Calculated properties

When CrB-type LaGa is calculated with DFT-r2SCAN, the V/N is 28.1 A^3/atom.
In the lab, La (Fm-3m) shows a volume of 37.03 Å³/atom (diffraction). We ran DFT-PBE on hcp lanthanum and found that its V/N is 39.4 A^3/atom.
When tetragonal K2B11C (P4mm) is calculated with DFT-r2SCAN, the V/N is 10.3 A^3/atom.
As measured, GeTe (Fm-3m) at ambient pressure has a volume of 27.27 Å³/atom (diffraction). We ran DFT-PBE on alpha-GeTe (R3m) (at 2 GPa) and found that its V/N is 26.5 A^3/atom.
We ran DFT-PBEsol on monoclinic ordered TaAs0.25P0.75 (C2) and found that its V/N is 15.9 A^3/atom.
When tetragonal NaGaTe2 (I4/mcm) is calculated with DFT-PBE, the V/N is 29.6 A^3/atom.
Measurements on K2TeO3 (P-3) find a volume of 20.11 Å³/atom (diffraction). When monoclinic K2TeO3 (potassium tellurite) (P21/c) is calculated with r2SCAN+rVV10, the V/N is 18.8 A^3/atom.
We ran DFT-r2SCAN on monoclinic NaBSe2 (C2/m) and found that its V/N is 26.6 A^3/atom.
When unstrained CaMg2Bi2 (P-3m1) is measured, the volume is 29.76 Å³/atom (diffraction). When trigonal CaMg2Bi2 (P-3m1) (+3% strain applied along the [0001] axis) is calculated with PET-MAD-S 1.6 (machine-learned potential), the V/N is 31.0 A^3/atom.
We ran r2SCAN+rVV10 on orthorhombic YbSO4 (Cmcm) and found that its V/N is 12.7 A^3/atom.
We ran DFT-r2SCAN on tetragonal CuZn2GaSe4 (I-4) and found that its V/N is 22.3 A^3/atom.
When orthorhombic TcSb (Pnma) is calculated with r2SCAN+rVV10, the V/N is 18.2 A^3/atom.
When In2SbP (P-4m2) is calculated with DFT-PBE, the V/N is 30.9 A^3/atom.
When orthorhombic SiAs (silicon arsenide) (Amm2) is calculated with DFT-r2SCAN, the V/N is 25.9 A^3/atom.
Experiment gives K (Im-3m) a volume of 71.77 Å³/atom (66 K, diffraction). When bcc potassium metal is calculated with DFT-PBE, the V/N is 64.1 A^3/atom.
We ran DFT-PBE on tetragonal ordered Rb0.5Li0.5PrH3 (P4/nmm) and found that its V/N is 16.4 A^3/atom.
Experimentally, HfB2 (P6/mmm) at ambient pressure has a volume of 9.90 Å³/atom (diffraction). When hexagonal hafnium diboride (at a pressure of 7.5 GPa) is calculated with DFT-PBEsol, the V/N is 9.5 A^3/atom.
In the lab, Rh (Fm-3m) shows a volume of 13.75 Å³/atom (diffraction). We ran DFT-PBEsol on Rh (metallic rhodium) and found that its V/N is 13.5 A^3/atom.
We ran PET-MAD-S 1.6 (machine-learned potential) on B3 aluminium phosphide (at a pressure of 2 GPa) and found that its V/N is 20.0 A^3/atom.
We ran DFT-r2SCAN on wurtzite-derived Mg2SbN3 (Cmc21) and found that its V/N is 13.5 A^3/atom.
When rhombohedral Sr4MnO5 (R3m) is calculated with r2SCAN+U, the V/N is 16.2 A^3/atom.
When trigonal Rb3Bi2Br9 (P-3m1) is calculated with r2SCAN+rVV10, the V/N is 36.9 A^3/atom.
As measured, TaSi2 (P6222) has a volume of 14.47 Å³/atom (diffraction). We ran DFT-r2SCAN on C40 tantalum disilicide (P6222) and found that its V/N is 14.4 A^3/atom.
When orthorhombic Ba5Mg44P10 (Cmmm) is calculated with DFT-r2SCAN, the V/N is 23.2 A^3/atom.